LiIr in P-6m2
functional: PBEsol
formation enthalpy: -0.19 eV per atom

Ag₂PtCl₆ in #225
functional: r²SCAN
conduction-band effective mass: 0.54 mₑ

fluorite-type AuIn₂
functional: r²SCAN
near-Fermi-level density of states (DOS, window half-width ≈ 0.2 eV): 0.335 states/eV per atom
average Fermi velocity: 11.89 10⁵ m/s
Drude plasma energy ħω_p averaged over directions: 7.556 eV
product of resistivity and electron mean free path, averaged over directions: 11.12 10⁻¹⁶ Ω m²

Li₂Mo₃Ir₁₅ in #10
functional: r²SCAN
magnetic moment per atom: 0.00 Bohr magnetons per atom

TlInS₂ in #8
functional: r2SCANh
calculated smallest direct gap: 2.91 eV
volumetric mass density: 5.62 g/cm^3
decomposition energy (negative if stable): 7 meV/atom
expt.: TlInS2 (layered, C2/c): smallest direct gap = 2.58 eV (10 K, absorption and reflection spectroscopy)

Mo
functional: r²SCAN
electron-phonon resistivity at 300 K: 5.4 μΩ·cm
expt.: resistivity = 5.34 μΩ cm (polycrystal, 293 K, handbook value)

Ca₂MgN₂ in #60
functional: GW (G0W0@r2SCAN)
calculated band gap: 2.74 eV

ordered Sc₀.₅In₀.₅N in #115
functional: PBEsol
minimum optical phonon frequency ω_min at the Γ point (imaginary modes negative): 159.7 cm-1
mean clamped-ion dielectric constant: 6.869
direction-averaged lattice contribution to the thermal conductivity at 300 K: 54.87 W/m·K
κ_lat ⊥ c at 300 K: 63.61 W/m·K
κph ∥ c at 300 K: 37.40 W/m·K
average κL at 300 K (isotopically pure): 55.16 W/m·K

ZrPtGe in #216, under uniaxial strain of -2% in the [110] direction
functional: mBJ
calculated minimum direct energy gap: 1.835 eV

calcite CaCO₃
functional: PET-OMAD-S (machine-learned potential)
direction-averaged lattice contribution to the thermal conductivity at 300 K: 3.078 W/m·K
κ_lat ⊥ c at 300 K: 3.053 W/m·K
κph ∥ c at 300 K: 3.126 W/m·K
average κL at 300 K (isotopically pure): 3.092 W/m·K
expt.: thermal conductivity = 3.57 W/(m K) (calcite), thermal conductivity = 4.6 W/(m K) (single crystal, in the basal plane, at 273 or 293 K), thermal conductivity = 5.4 W/(m K) (calcite, single crystal, along c, 273 K)

Rb2SiCl6 in Fm-3m
functional: r2SCAN+rVV10
volumetric mass density: 2.97 g/cm^3
decomposition energy (negative if stable): -9 meV/atom
atomisation energy per atom: 3.45 eV per atom

Co3NiAl4 in Im-3m
functional: SevenNet-0 (machine-learned potential)
formation enthalpy: -0.64 eV per atom

LiMgPdAl in #129
functional: r²SCAN
volumetric mass density: 4.46 g/cm^3
decomposition energy (negative if stable): -5 meV/atom
atomisation energy per atom: 3.31 eV per atom
DOS at EF: 0.28 per eV per atom

NaBiHf2O6 in I-42m
functional: PET-OMat-S (machine-learned potential)
minimum optical phonon frequency ω_min at the Γ point (imaginary modes negative): -161.3 cm-1

Ga₆P₇H₃ in #1
functional: r²SCAN
magnetic moment per atom: 0.00 Bohr magnetons per atom

calcite-type InBO₃ in #167
functional: GW (G0W0@PBE)
calculated band gap: 4.89 eV
expt.: band gap = 5.4 eV (powder)

galena (PbS) in Fm-3m, +1.5% biaxial strain in the (001) plane
functional: LAK
volume per atom: 29.1 Å³/atom
expt.: unstrained PbS (Fm-3m): volume = 25.86 Å³/atom (120 K, diffraction)

TeMoO₆ in #123, cell parameters taken from WMoO₆
functional: r²SCAN
remark: doubtful
near-Fermi-level density of states (DOS, window half-width ≈ 0.2 eV): 0.059 states/eV per atom

TiTaAl₂ in #123
functional: r²SCAN
second-order elastic constant C13: 94.92 GPa
second-order elastic constant C33: 218.2 GPa
second-order elastic constant C44: 127.1 GPa
Drude plasma energy ħω_p averaged over directions: 5.235 eV
ħω_p,ab: 5.272 eV
intraband plasma energy for polarisation parallel to the c axis: 5.162 eV

KBeNbO₄ in #33
functional: r²SCAN
magnetic moment per atom: 0.00 Bohr magnetons per atom

CsCl-type MgAu, under uniaxial strain of -1.6% in the [001] direction
functional: PBEsol
product of resistivity and electron mean free path in the ab plane: 8.702 10⁻¹⁶ Ω m²
ρλ along the c-axis: 8.671 10⁻¹⁶ Ω m²
strain energy per atom: -0.609 meV/atom
σ_uniaxial (tensile > 0): 0.077 GPa

ordered Ga₀.₅Al₀.₅N in #160, under uniaxial strain of -1% in the [11̄00] direction
functional: PBE
strain energy per atom: 0.991 meV/atom
σ_uniaxial (tensile > 0): -2.885 GPa

Ga27SbAs26 in F-43m
functional: r²SCAN
B0: 71 GPa

Cd2SSe in P3m1
functional: PBEsol
volume per atom: 26.5 Å³/atom

VTcF6 in R-3
functional: r2SCAN+U+rVV10
formation enthalpy: -2.71 eV per atom

YPt₂Ga₃ in #191
functional: r²SCAN
volumetric mass density: 10.74 g/cm^3
atomisation energy per atom: 4.85 eV per atom
DOS at EF: 0.36 per eV per atom

rhombohedral LaAlO3 in R-3c, at 2 GPa
functional: PBEsol
volume per atom: 10.7 Å³/atom
expt.: LaAlO3 (R-3c) at ambient pressure: volume = 10.85 Å³/atom (diffraction)

Cs₅ScO₂I₄ in #2
functional: HSE06
calculated smallest direct gap: 3.02 eV

Ba₂LaVO₆ in #36
functional: r²SCAN
B0: 60 GPa

LaRe₄Al₈ in #139
functional: PBE
formation enthalpy: -0.33 eV per atom

c-Na₃SbS₄
functional: r2SCAN with spin-orbit coupling
CBM spin splitting (r2SCAN): 0.000 meV
spin splitting at the top of the valence band with the r2SCAN meta-GGA: 0.000 meV
energy separation between the valence-band maximum and the split-off band in r2SCAN: 0.044 eV
r²SCAN conduction-band-edge Rashba constant: 0.00 eV Å
r2SCAN VBM valley splitting: 0.000 meV

WS₂-based alloy (MoS₂ fraction: 5%, dopant: Nb, doping level: 10^20.6/cm³, growth temp.: 900 °C, anion share: 1)
functional: VASP (PBEsol with hybrid band edges)
log₁₀ of the hole density in cm⁻³: 20.60
dopant chemical potential relative to saturation: 0.231 eV